First-principles data

We ran HSE06 hybrid DFT on CsCuHgSe2 in Cmme, #67 and found that its theoretical band gap is 2.13 eV. We ran SCAN on BeCu2F4 in I-42m, #121 and found that its theoretical band gap is 0.49 eV. We ran HSE06 hybrid DFT on La5IrS4 in I4/mmm, #139 and found that its theoretical band gap is 0.00 eV. When Ag3TcBr7 in Cm, #8 is calculated with HSE06 hybrid DFT, the theoretical band gap is 1.96 eV. When C4H7N3O in P21/c is calculated with HSE06 hybrid DFT, the theoretical band gap is 6.37 eV. When yttrium oxybromide in P4/nmm, #129 (using the LaOBr cell parameters) is calculated with HSE06 hybrid DFT, the theoretical band gap is 4.89 eV. When Rh(SO4)F in P-1, #2 is calculated with HSE06 hybrid DFT, the theoretical band gap is 3.22 eV. When BaCu2Al in R-3m, #166 is calculated with PBEsol+D3(BJ), the theoretical band gap is 0.00 eV. We ran r2SCAN meta-GGA on Sr2Ag5Zn5 in Pmmm and found that its theoretical band gap is 0.00 eV. In experiments on Sr2CaMoO6 (P21/c), the band gap is 2.7 eV (powder, diffuse reflectance). When Sr2CaMoO6 in Fm-3m, #225 is calculated with HSE06 hybrid DFT, the theoretical band gap is 3.42 eV. When LaMgNi2Ga2 in P-3m1, #164 (3 GPa) is calculated with r²SCAN+rVV10, the theoretical band gap is 0.00 eV. We ran r2SCAN meta-GGA on Zn2Hg2SeTe3 in P3m1, #156 and found that its theoretical band gap is 0.00 eV. We ran HSE06 hybrid DFT on BaTiGeO5 in C2/c and found that its theoretical band gap is 4.26 eV. When Tl3PmBi2S6 in C2/m is calculated with r²SCAN+rVV10 (remark: 4f levels left out), the theoretical band gap is 1.22 eV. When C4H4BrCuO4PS in P2_1/c, #14 is calculated with HSE06 hybrid DFT, the theoretical band gap is 3.28 eV. When Cs3Ce2US6 in C2/m, #12 is calculated with HSE06 hybrid DFT, the theoretical band gap is 0.85 eV.